Simulation summary

Within HSE06, Cs2PtF6 (P-3m1, no. 164) is found to have a theoretical least direct gap of 4.98 eV. Within PBE, Tl6AsSbO6 (Cm, no. 8) is found to have a lattice constant a of 6.984 Å, a lattice constant b of 9.053 Å, a lattice constant c of 10.49 Å, a density of 7.748 g/cm³, a mean distance to the nearest neighbour of 2.188 Å and a β of the conventional cell of 101.1 °. Within HSE06, KNb(CN)3 (P-3m1, no. 164) is found to have a band gap by HSE06 of 0.73 eV. Ag3Rh (Pm-3m, no. 221) was studied in PBEsol, where its volume equals 15.8 Å³/atom. Within PET-OMat-S (machine-learned potential), MnFeNi6 (P4/mmm) (-1.2% biaxial strain in the (001) plane) is found to have a volume of 11.0 Å³/atom. Within PBE, Na2S (P63/mmc, no. 194) is found to have a theoretical smallest direct gap of 1.772 eV. Within PBEsol, Sc3Cd2AgSn3 (Amm2, no. 38) is found to have a formation energy of -0.41 eV/atom. Within PBEsol against the same structure, CaCu4P2 (R-3m, no. 166) (compare: structure) is found to have an energy in PBEsol above the lower structure in its try's report of 47 meV per atom. ordered Hf0.5Ti1.5AlC (P3m1, no. 156) was studied in r2SCAN, where its formation energy equals -0.80 eV/atom. Mg5Ni3Sb (P1) was studied in r2SCAN, where its volume equals 16.8 Å³/atom. cubic ScN was studied in RPBE, where its formation energy equals -1.74 eV/atom. Experimentally, it has a formation enthalpy of -313.8 kJ/mol, or -1.626 eV/atom (298.15 K). LiCrS2 (P-3m1, no. 164) was studied in r2SCAN, where its net magnetic moment equals 0.00 μB/atom. bcc Rb was studied in rev-vdW-DF2, where its volume equals 85.6 Å³/atom. As measured, it has a volume of 88.23 Å³/atom (77 K, diffraction). Al2PAs (P3m1) was studied in PET-OMAD-S (machine-learned potential), where its elastic constant C44 equals 31.26 GPa, its Poisson's ratio (Hill average) equals 0.282, its Vickers hardness (empirical estimate) equals 5.705 GPa, its longitudinal speed of sound in a polycrystal equals 6.372 km/s, its transverse speed of sound in a polycrystal equals 3.510 km/s and its elastic Debye temperature equals 417.9 K. Ca2AlSi3 (Fmmm, no. 69) was studied in r²SCAN, from the optical spectrum, where its plasma energy of the free electrons equals 4.18 eV. Within r²SCAN+rVV10, Cu2AlS2Cl (I-4m2, no. 119) is found to have a bulk modulus of 79 GPa. Within r2SCAN, K2U3O9 (P4mm, no. 99) is found to have a density of 6.72 g/cm³ and a cohesive energy of 6.33 eV/atom. Within r2SCAN, BeGaAsTe (Pca21, no. 29) is found to have a volume of 22.6 Å³/atom. Within PBE with independent particles and HSE06's gap, at 589 nm, HoBiCd2O6 (R3, no. 146) (gap: HSE06, wavelength: 589, thickness: 500) (remark: 4f levels left out) is found to have a refractive index at 589 nm, if that lies below the direct gap of 2.25 and a birefringence at 589 nm, if that lies below the direct gap of 0.050. Ba3Hg2Cd6Zn4 (I4/mmm, no. 139) was studied in PBEsol, where its volume equals 24.9 Å³/atom. Within r²SCAN+rVV10, Hg7O6Cl2 (P-1) is found to have a density of 9.57 g/cm³, an energy above competing phases of 34 meV/atom and a cohesive energy of 2.17 eV/atom. Within r²SCAN+rVV10, averaged at 300 K, FeIn2GaTe4 (C2, no. 5) is found to have a mean hole mass of 0.54 mₑ. Within r2SCAN, ThSiP4 (P21, no. 4) is found to have a density of 5.28 g/cm³, a cohesive energy of 4.65 eV/atom and a states at Fermi level of 0.019 per eV per atom. Within a learned potential, Reuss's bound at 300 K, on a structure that the potential relaxed and DFT didn't, ScNb4GaSi3 (P-1) is found to have a Reuss bulk modulus at 300 K by a learned potential of 165.2 GPa.